First-principles data

Ni3N [P6322] was studied in PBEsol+DMFT, where its coefficient of the T-linear term in the electronic heat capacity equals 7.756 mJ/(mol K²).
Rb2Cd(CO3)2 [R-3m] was studied in r²SCAN, where its Cv(50 K) equals 62 J/(mol K), its Cv(100 K) equals 121 J/(mol K), its Cv(200 K) equals 165 J/(mol K), its Cv(298 K) equals 190 J/(mol K), its Cv(600 K) equals 234 J/(mol K) and its Cv(1000 K) equals 256 J/(mol K).
TaNbNi [Ima2] was studied in PBEsol+DMFT, where its coefficient of the T-linear term in the electronic heat capacity equals 9.273 mJ/(mol K²).
Within r²SCAN, Al₄As₃Bi [P4̄3m] is found to have a lowest optical phonon frequency at Γ (imaginary shown as negative) of 74.33 cm⁻¹, an average linear thermal expansion coefficient at 300 K of 4.892 ppm/K, a macroscopic Grüneisen parameter at 300 K of 0.655, a Cp at 300 K of 179.20 J/(mol K) and an entropy at 298.15 K of 235.36 J/(mol K).
Within r2SCAN, harmonic, lead lutetium sulfide (PbLu₂S₄) [Pnma] (element: Pb) is found to have an upper bound over lower bound of the lowest forbidden phonon frequency range (DFT-r2SCAN, 1 if there is none) of 1.02, a r2SCAN ZPE of 30.7 meV atom⁻¹, a DFT (r2SCAN) vibrational entropy at T = 298 K of 256.2 J/(mol K), a lead phonon band centre ωav (r2SCAN) of 50 cm⁻¹, a mean force constant of Pb (r2SCAN) of 41 N/m and a r2SCAN rms vibrational amplitude of Pb per Cartesian direction at 0 K of 0.045 Å.
Within r2SCAN+rVV10, As₂Po [P3̄m1] is found to have a ΔE_hull of 111 meV atom⁻¹, an atomisation energy per atom of 2.75 eV/atom, a total DOS at the Fermi energy of 0.09 per eV per atom, a bare linear specific-heat coefficient γb of 0.66 mJ/(mol K²), a density of 7.67 g/cc and a formation energy per atom including spin-orbit coupling of 0.120 eV/atom.
Within r²SCAN, Fe₂Pt₅Al intermetallic [Pbam] is found to have a ΔE_hull of 10 meV atom⁻¹, an atomisation energy per atom of 5.70 eV/atom, a total DOS at the Fermi energy of 0.44 per eV per atom, a bare linear specific-heat coefficient γb of 8.24 mJ/(mol K²), a density of 16.02 g/cc and a formation energy per atom including spin-orbit coupling of -0.507 eV/atom.
Within r²SCAN, DyPtGa [Pnma] (remark: 4f levels left out) is found to have a ΔE_hull of 0.0 meV atom⁻¹, a total DOS at the Fermi energy of 0.49 per eV per atom, a bare linear specific-heat coefficient γb of 3.48 mJ/(mol K²), a density of 12.27 g/cc and a formation energy per atom including spin-orbit coupling of -1.210 eV/atom.
ScZrNiRu intermetallic [Pmmm] was studied in r²SCAN, where its ΔE_hull equals 53 meV atom⁻¹, its atomisation energy per atom equals 5.71 eV/atom, its total DOS at the Fermi energy equals 0.65 per eV per atom, its bare linear specific-heat coefficient γb equals 6.12 mJ/(mol K²) and its density equals 7.47 g/cc.
CaMgSi (calcium magnesium silicide) [P4/nmm] was studied in r²SCAN, where its entropy at 298.15 K equals 83.46 J/(mol K).
ZrTaMn₂ intermetallic [P4/mmm] was studied in r²SCAN, where its ΔE_hull equals 153 meV atom⁻¹, its atomisation energy per atom equals 5.00 eV/atom, its total DOS at the Fermi energy equals 0.56 per eV per atom, its bare linear specific-heat coefficient γb equals 5.24 mJ/(mol K²), its density equals 10.53 g/cc and its formation energy per atom including spin-orbit coupling equals 0.016 eV/atom.
Within r2SCAN+U, Pa3PuO8 [Pm-3m] is found to have a ΔE_hull of 0.0 meV atom⁻¹, a total DOS at the Fermi energy of 0.38 per eV per atom, a bare linear specific-heat coefficient γb of 10.8 mJ/(mol K²), a density of 10.86 g/cc and an electronic density of states N(EF) with SO coupling of 0.59 per eV per atom.
Within GGA-PBEsol, indium gallium antimonide (InGa₂Sb₃) [Imm2] is found to have a lowest optical phonon frequency at Γ (imaginary shown as negative) of 43.08 cm⁻¹, an average linear thermal expansion coefficient at 300 K of 6.157 ppm/K, a macroscopic Grüneisen parameter at 300 K of 0.684, a Cp at 300 K of 144.18 J/(mol K) and an entropy at 298.15 K of 244.62 J/(mol K).
Within r2SCAN+U, BaMgVF6 [P-31c] is found to have a Cv(50 K) of 45.0 J/(mol K), a Cv(100 K) of 96.3 J/(mol K), a Cv(200 K) of 164.7 J/(mol K), a Cv(298 K) of 192.6 J/(mol K), a Cv(600 K) of 216.0 J/(mol K) and a Cv(1000 K) of 221.4 J/(mol K).
LaNiIn₄ intermetallic [Cmcm] was studied in r²SCAN, where its ΔE_hull equals 0.0 meV atom⁻¹, its atomisation energy per atom equals 3.52 eV/atom, its total DOS at the Fermi energy equals 0.37 per eV per atom, its bare linear specific-heat coefficient γb equals 5.28 mJ/(mol K²) and its density equals 7.91 g/cc.
Ti₃Co₂Ga₃ intermetallic [P6̄2m] was studied in r²SCAN, where its ΔE_hull equals 42 meV atom⁻¹, its atomisation energy per atom equals 4.48 eV/atom, its total DOS at the Fermi energy equals 0.44 per eV per atom, its bare linear specific-heat coefficient γb equals 8.24 mJ/(mol K²) and its density equals 6.87 g/cc.
Ba6Ag2Al [Immm] was studied in r²SCAN, where its ΔE_hull equals 23 meV atom⁻¹, its atomisation energy per atom equals 2.55 eV/atom, its total DOS at the Fermi energy equals 0.75 per eV per atom, its bare linear specific-heat coefficient γb equals 15.93 mJ/(mol K²) and its density equals 4.49 g/cc.
Within r²SCAN, Mg2AgAl3 [R-3m] is found to have a ΔE_hull of 40 meV atom⁻¹, an atomisation energy per atom of 2.89 eV/atom, a total DOS at the Fermi energy of 0.38 per eV per atom, a bare linear specific-heat coefficient γb of 5.34 mJ/(mol K²) and a density of 3.61 g/cc.
Within r2SCAN+DMFT at 600 K with a fixed double counting, yttrium iron aluminum germanide (Y₂FeAl₄Ge₂) [I4/mmm] is found to have a relative DMFT spectral weight of the magnetic ions at the poorer gap edge (taken as 0 for no gap or a gap set by a wide band) of 0.00 % and an electronic heat capacity coefficient by DMFT of 10.71 mJ/(mol K²).
Within PBEsol+DMFT, Sc3MoHf3N8 [R-3m] is found to have a coefficient of the T-linear term in the electronic heat capacity of 16.20 mJ/(mol K²).
PdAg₂Au intermetallic [F4̄3m] was studied in r²SCAN, where its ΔE_hull equals 33 meV atom⁻¹, its atomisation energy per atom equals 3.40 eV/atom, its total DOS at the Fermi energy equals 0.26 per eV per atom, its bare linear specific-heat coefficient γb equals 2.48 mJ/(mol K²), its density equals 12.84 g/cc and its formation energy per atom including spin-orbit coupling equals -0.082 eV/atom.
Within PBEsol+DMFT, NbS₂ (niobium disulfide) [C2/m] is found to have a coefficient of the T-linear term in the electronic heat capacity of 5.433 mJ/(mol K²). Measurements on NbS2 (P63/mmc) find a Sommerfeld coefficient of 18.39 mJ/(mol K²) (below 10 K, from the heat capacity, on a polycrystal).
Within PBEsol+DMFT, WPd₂ intermetallic [I4/mmm] is found to have a coefficient of the T-linear term in the electronic heat capacity of 4.173 mJ/(mol K²).
Within PBEsol+DMFT, MnCo₄Ni₂ intermetallic [Cm] is found to have a coefficient of the T-linear term in the electronic heat capacity of 81.97 mJ/(mol K²).
Rb5Np2F12 [C2/m] was studied in r²SCAN, where its ΔE_hull equals 37 meV atom⁻¹, its atomisation energy per atom equals 4.71 eV/atom, its total DOS at the Fermi energy equals 0.50 per eV per atom, its bare linear specific-heat coefficient γb equals 22.4 mJ/(mol K²), its density equals 4.86 g/cc and its formation energy per atom including spin-orbit coupling equals -3.484 eV/atom.
TmMn₁₂ intermetallic [I4̄m2] was studied in r²SCAN, where its total DOS at the Fermi energy equals 0.34 per eV per atom, its bare linear specific-heat coefficient γb equals 10.5 mJ/(mol K²), its density equals 6.73 g/cc and its total moment (4f moments not included) equals 0.00 μB per formula unit.
Within r2SCAN+rVV10, La3MnS6 [Cmc21] is found to have a ΔE_hull of 96 meV atom⁻¹, an atomisation energy per atom of 5.51 eV/atom, a total DOS at the Fermi energy of 0.23 per eV per atom, a bare linear specific-heat coefficient γb of 5.5 mJ/(mol K²) and a density of 4.25 g/cc.
Within PBEsol+DMFT, La₂Co₃Ir₃Rh₄ intermetallic [Imm2] is found to have a coefficient of the T-linear term in the electronic heat capacity of 100.87 mJ/(mol K²).
Within r2SCAN+DMFT at 600 K with a fixed double counting, AuBe5-type ZrNi5 [F-43m] is found to have a relative DMFT spectral weight of the magnetic ions at the poorer gap edge (taken as 0 for no gap or a gap set by a wide band) of 0.00 % and an electronic heat capacity coefficient by DMFT of 26.88 mJ/(mol K²). In the lab, ZrNi5 (F-43m) shows a Sommerfeld coefficient of 34.5 mJ/(mol K²) (AuBe5 type).
Within r²SCAN, Au3In2 with Bi on 1 of 8 In sites is found to have a relative volume of formation of 0.473 %, a formation energy (E_form) of -0.181 eV/atom and an energy above the convex hull of competing phases of 0.0098 eV/atom.
Within r²SCAN, hafnium nickel phosphide (HfNiP) [P6₃/mmc] is found to have a ΔE_hull of 6 meV atom⁻¹, an atomisation energy per atom of 5.95 eV/atom, a total DOS at the Fermi energy of 0.50 per eV per atom, a bare linear specific-heat coefficient γb of 3.51 mJ/(mol K²), a density of 10.35 g/cc and a formation energy per atom including spin-orbit coupling of -1.150 eV/atom.
Within PBEsol+DMFT, MgNi₅AsP [C2/c] is found to have a coefficient of the T-linear term in the electronic heat capacity of 18.352 mJ/(mol K²).